{"compound": "Ta2Fe3Rh", "space_group": "P6_3/mmc, #194", "method": "r2SCAN", "electronic density of states at the Fermi level N(EF) [per eV per atom]": 0.89}
{"compound": "B2 TiCo", "space_group": "Pm-3m, #221", "experiment": "shear modulus = 54 GPa, Young's modulus = 143 GPa, C11 = 203 GPa (rectangular parallelepiped resonance), C12 = 129 GPa (rectangular parallelepiped resonance)", "method": "rev-vdW-DF2", "isotropic modulus of rigidity [GPa]": 59.9, "E_iso [GPa]": 161, "isotropic Poisson's ratio": 0.343, "stiffness matrix element C11 [GPa]": 244, "stiffness matrix element C12 [GPa]": 134, "stiffness matrix element C13 [GPa]": 134}
{"compound": "Cu2US4", "space_group": "Imma, #74", "method": "r2SCAN", "net magnetization [μB per atom]": 0.00}
{"compound": "CsLi2TeCl", "space_group": "I4mm", "method": "r²SCAN+rVV10", "electric field gradient (EFG) Vzz at cesium nuclei [×10²¹ V/m²]": 0.038, "EFG asymmetry parameter η at the Cs site": 0.00, "magnitude of e²qQ/h at the Cs site [MHz]": 0.0031, "highest NQR transition frequency for Cs [MHz]": 0.0007, "electric field gradient (EFG) Vzz at lithium nuclei [×10²¹ V/m²]": -0.145, "EFG asymmetry parameter η at the Li site": 0.00}
{"compound": "(100) NaAl4W3Re4O27 surface", "space_group": "P2_1, #4", "method": "r2SCAN", "E_surf [J/m²]": 1.02}
{"compound": "MnZnB", "space_group": "Cmcm, #63", "method": "r2SCAN", "mean Bader effective charge QB of Mn [e]": 0.73, "mean Bader effective charge QB of Zn [e]": -0.02, "mean Bader effective charge QB of B [e]": -0.72}
{"compound": "LaRu2AsN", "space_group": "Cmcm, #63", "method": "r2SCAN", "optical reflectivity R at 450 nm [%]": 48, "optical reflectivity R at 550 nm [%]": 53, "optical reflectivity R at 633 nm [%]": 54, "optical reflectivity R at 650 nm [%]": 53}
{"compound": "calcium orthosilicate", "space_group": "P2_1/m, #11", "experiment": "Ca2SiO4 (phase not stated): density = 3.28 g/cm³ (293 K)", "method": "r2SCAN", "hull distance [meV atom⁻¹]": 77, "cohesive energy (E_coh) [eV/atom]": 6.14, "density [g/cm^3]": 3.15}